{"formula": "OsGaAl", "sg": "P4/nmm", "xc": "r2SCAN+rVV10", "electron band mass [mₑ]": 0.55}
{"formula": "zinc-blende InAs", "case": "under an applied pressure of 4.5 GPa", "xc": "GGA-PBEsol", "remark": "doubtful", "directionally averaged linear coefficient of thermal expansion (CTE) at 300 K [10⁻⁶/K]": 1.028, "experiment": "InAs (F-43m) at ambient pressure: linear thermal expansion coefficient = 4.52 10⁻⁶/K (300 K)"}
{"formula": "CuRu3", "sg": "P-6m2", "xc": "DFT-LDA", "calculated bandgap [eV]": 0.00}
{"formula": "MoSi2-type Zr2Pd", "sg": "I4/mmm", "xc": "r2SCAN+rVV10", "average volume per atom [Å3/atom]": 19.8, "experiment": "volume = 19.87 Å³/atom (diffraction)"}
{"formula": "CaZn2P2", "sg": "P-3m1", "case": "-1% uniaxial strain along [0001]", "xc": "RPBE+D3", "average volume per atom [Å3/atom]": 19.1, "experiment": "unstrained CaZn2P2 (P-3m1): volume = 19.31 Å³/atom (diffraction)"}
{"formula": "Pb(N3)Cl", "sg": "P21/m", "xc": "r2SCAN+rVV10", "static relative permittivity": 33.0}
{"formula": "Rb5CuSe3", "sg": "P-62m", "case": "+2% equibiaxial strain in (11-20)", "xc": "HSE06 hybrid DFT", "calculated lowest direct band-gap energy E_dir [eV]": 1.305}
{"formula": "CsBi", "sg": "P4/mmm", "xc": "GGA-PBEsol", "c13 [GPa]": 12.06, "c33 [GPa]": 63.07, "c44 [GPa]": 20.86, "isotropic Poisson ratio (VRH)": 0.185, "polycrystalline longitudinal sound velocity [km/s]": 2.629, "transverse wave speed c_T in a polycrystalline solid [km/s]": 1.635}
{"formula": "zinc-blende GaSb", "sg": "F-43m", "case": "-2% biaxial strain in the (001) plane", "xc": "PET-MAD-S 1.6 (machine-learned potential)", "minimum optical phonon frequency ω_min at the Γ point (imaginary modes negative) [cm-1]": 226.8}
{"formula": "VMoSi", "sg": "F-43m", "xc": "GGA-PBEsol", "average volume per atom [Å3/atom]": 16.4}
{"formula": "β-NaN3", "case": "under uniaxial strain of +2% in the [0001] direction", "xc": "mBJ", "direction-averaged hole mass m_h (harmonic mean) [mₑ]": 3.056}
{"formula": "LuPd2Si2", "sg": "I4/mmm", "xc": "r2SCAN meta-GGA", "E_form [eV atom⁻¹]": -0.91}
{"formula": "Rb3Nd2Ag3O6", "sg": "R-3", "xc": "r2SCAN meta-GGA", "average volume per atom [Å3/atom]": 21.5}
{"formula": "MgInGaS4", "sg": "R3m", "xc": "r2SCAN+rVV10", "average volume per atom [Å3/atom]": 22.1}
{"formula": "Tl2Ag2SnS4", "sg": "Ibam", "xc": "r2SCAN+rVV10", "crystal density [g/cm3]": 6.54, "decomposition energy ΔE_d (compound minus competing phases) [meV per atom]": 1, "E_coh [eV atom⁻¹]": 3.36}
{"formula": "CdZnSeTe", "sg": "R3m", "case": "As substituting for Se, 1 in 7", "xc": "GGA-PBE", "calculated widest gap in the density of states around E_F [eV]": 0.629, "calculated energy gap between occupied and unoccupied states [eV]": 0.000}